Simulation summary

Ba₂MgO₂F₂ in No. 139
functional: HSE06
computed direct band gap: 5.15 eV
computed energy gap including spin-orbit interaction: 4.88 eV

nitronium nitrate (N₂O₅) in No. 194
functional: HSE06
computed direct band gap: 3.32 eV
computed energy gap including spin-orbit interaction: 3.17 eV

NiGa2MoO6 in C2/c
functional: HSE06
computed direct band gap: 2.09 eV

Fr₂EuAgBr₆ in No. 225
functional: HSE06
computed direct band gap: 0.69 eV

C₁₀H₁₆O₄ in No. 4
functional: HSE06
computed direct band gap: 6.03 eV
computed energy gap including spin-orbit interaction: 5.97 eV

KLa₄Zn₂GeAsO₅ in No. 11
functional: HSE06
computed direct band gap: 1.04 eV

SiS₂ in No. 14
functional: GW (G0W0 from r2SCAN)
computed direct band gap: 5.10 eV
QP weight at the VBM: 0.78
Z_CBM: 0.81

Sr6CeO8 in Fm-3m
functional: r2SCAN
computed direct band gap: 2.92 eV

MnSb2O6Te in C2/c
functional: HSE06
computed direct band gap: 3.25 eV
computed energy gap including spin-orbit interaction: 3.20 eV

ordered Sr₀.₂₅Ca₀.₇₅O in No. 221
functional: r2SCAN
computed direct band gap: 3.90 eV

Mg₃As₂I₁₂ in No. 177
functional: HSE06
computed direct band gap: 3.63 eV
computed energy gap including spin-orbit interaction: 3.24 eV
density ρ: 2.45 g cm⁻³
energy relative to competing phases: 60 meV/atom

MgZn3O4 in Cm
functional: GW (G0W0 from r2SCAN)
computed direct band gap: 3.66 eV
QP weight at the VBM: 0.76
Z_CBM: 0.83
computed energy gap including spin-orbit interaction: 3.65 eV
computed min. direct gap (incl. SOC): 3.65 eV
measured: Mg0.25Zn0.75O (alloy, wurtzite, P63mc): band gap = 3.8 eV (film, 300 K, optical absorption); MgZn3O4 (alloy, P63mc): band gap = 3.83 eV (film, optical absorption)

RaVOF₄ in No. 43
functional: r2SCAN+U
computed direct band gap: 2.35 eV
computed energy gap including spin-orbit interaction: 2.33 eV

Hg2OsF8 in P-1
functional: HSE06
computed direct band gap: 1.50 eV

HgP₂ in No. 160
functional: HSE06
computed direct band gap: 1.05 eV
computed energy gap including spin-orbit interaction: 0.67 eV
computed min. direct gap (incl. SOC): 0.96 eV

Li₆NBr₃ in No. 14
functional: HSE06
computed direct band gap: 3.48 eV
computed energy gap including spin-orbit interaction: 3.48 eV

2MC-Sb₅O₇I, on the r2SCAN+rVV10 structure
functional: G0W0 from HSE06
computed direct band gap: 4.52 eV
measured: optical gap = 3.3 eV (2MC, single crystal, 298 K, optical absorption edge)

WO3 in P4/nmm
functional: HSE06
computed direct band gap: 1.74 eV
measured: WO3 (P21/c): smallest direct gap = 3.5 eV (direct optical gap, photoelectrochemical)

KMgPuBr₆ in No. 163
functional: HSE06
computed direct band gap: 3.46 eV

Rb₃Ba₂USe₆ in No. 12
functional: r2SCAN+rVV10
computed direct band gap: 1.40 eV
computed energy gap including spin-orbit interaction: 1.19 eV

Li2CaNpTe4 in P2/m
functional: HSE06
computed direct band gap: 1.35 eV

KPrMo₂O₈ in No. 82
functional: HSE06
remark: 4f levels left out
computed direct band gap: 4.93 eV
computed energy gap including spin-orbit interaction: 4.84 eV

SrReO₄Cl in No. 12
functional: HSE06
computed direct band gap: 3.71 eV
computed energy gap including spin-orbit interaction: 3.47 eV
computed min. direct gap (incl. SOC): 3.69 eV

Cu₃VO₆ in No. 36
functional: HSE06
computed direct band gap: 2.45 eV

C₅H₇Cl₃N₂O in No. 14
functional: HSE06
computed direct band gap: 3.42 eV
computed energy gap including spin-orbit interaction: 3.42 eV

MgMnSi2O6 in Pbca
functional: HSE06
computed direct band gap: 4.83 eV

Ba2ZrS4 in I4/mmm
functional: HSE06
computed direct band gap: 1.52 eV
computed energy gap including spin-orbit interaction: 1.35 eV

NaSr₃Cl₇ in No. 63
functional: HSE06
computed direct band gap: 6.03 eV
computed energy gap including spin-orbit interaction: 6.03 eV

NbOCl₃ in No. 136
functional: HSE06
computed direct band gap: 3.65 eV
computed energy gap including spin-orbit interaction: 3.53 eV

NaNdSeS in No. 160
functional: HSE06
remark: 4f levels left out
computed direct band gap: 3.45 eV

ThNiSn in F-43m
functional: HSE06
computed direct band gap: 0.62 eV
computed energy gap including spin-orbit interaction: 0.20 eV
computed min. direct gap (incl. SOC): 0.27 eV

C₁₅H₂₀Cl₂SiZr in No. 2
functional: HSE06
computed direct band gap: 3.89 eV
computed energy gap including spin-orbit interaction: 3.84 eV